Computed values

* rhombohedral C5Ge3Si2 in No. 160: HSE06 density of states within about 0.2 eV of the Fermi energy 0.129 states/eV per atom
* cubic Ca2Sn in Fm-3m, electrons: r2SCAN + spin-orbit coupling (remark: The undoped crystal's own electrons and holes change the coefficient by 10 μV/K or more up to 10¹⁹ per cm³ at 900 K, and the second set's often at heavier doping and lower temperature too. Those values hang on the gap, and on giving electrons and holes the same relaxation time. r2SCAN usually makes a gap too narrow. HSE06 gives these bands a gap of 0.93 eV) thermopower at 600 K for a doping level of 1e+18 cm⁻³ -572 uV/K, thermopower at 600 K for a doping level of 1e+19 cm⁻³ -382 uV/K, thermopower at 600 K for a doping level of 1e+20 cm⁻³ -196 uV/K, thermopower at 600 K for a doping level of 1e+21 cm⁻³ -68 uV/K
* MoAlB MAB phase in Cmcm: r2SCAN shear modulus 154 GPa, Young's modulus 377 GPa [experimental value: shear modulus = 151.2 GPa (layered orthorhombic MoAlB, ceramic, 300 K, resonant ultrasound spectroscopy), Young's modulus = 372.9 GPa (layered orthorhombic MoAlB, ceramic, 300 K, resonant ultrasound spectroscopy)]
* monoclinic ZrO2 in P21/c, Cl on O's site next to Si on Zr's site: HSE06 (remark: shallow levels aren't counted) lowest stable net charge -1 e
* orthorhombic CaCo5P3 in No. 63: r2SCAN Co–P nearest-neighbor distance 2.13 Å, Ca–P nearest-neighbor distance 2.99 Å
* a-Ag15Ge14Sb23Te48: r2SCAN with HSE06's shift (remark: a learned potential made the glass) n(1550 nm) 5.060
* cubic AlBiO3: SCAN calculated direct gap E_g,dir 2.261 eV
* Zn3S2Te in Imm2: PBEsol bulk elastic modulus 67 GPa
* rhombohedral RaPtCl6 in No. 166, -0.75% biaxial strain in the (0001) plane: MN12-SX threshold energy for strong absorption (10 per micrometer) 3.957 eV, reflectivity R(λ = 589 nm) 12.51 %, refractive index n (λ = 589 nm) 2.094, k at 589 nm 0.000, refractive index n (λ = 193 nm) 1.776, k at 193 nm 1.038
* monoclinic C12H16MgO8 in No. 14: r2SCAN+rVV10 mean Mg Bader volume 4.6 Å³, mean H Bader volume 5.6 Å³, mean C Bader volume 9.0 Å³, mean O Bader volume 14.4 Å³
* EuPdAl4Si2 in P4/mmm: r2SCAN Si-site V_zz 0.74 ×10²¹ V/m², Si quadrupolar asymmetry parameter η_Q 0.00
* trigonal TiSnGeO6 in No. 163, at 600 K: r2SCAN frequency below which phonons contribute 50% of κ_L 79 1/cm, frequency below which phonons contribute 90% of κ_L 239 1/cm
* Ca2Au3Sb in Pmm2: r2SCAN bare intraband plasma frequency ħω_p 5.05 eV, lowest unscreened intraband plasma energy over electric-field directions 4.52 eV, lowest plasmon frequency 2.10 eV, width of the transparency window above the plasmon 0.00 eV, negative of the ratio of the real to the imaginary part of the permittivity at 633 nm 0.01, solar absorptance at zero transmittance 45 %
* Pb5ZnGa6S15 in Ama2: r2SCAN ΔE(VB1–VB2) 0.00 eV
* Tl2GeI4 in I4/mmm: HLE17 hole eff. mass (directional harmonic avg.) 0.153 mₑ
* La3YSe4 in Cmmm: r2SCAN+rVV10 second-order elastic constant C44 17.6 GPa, second-order elastic constant C55 86.4 GPa, second-order elastic constant C66 15.3 GPa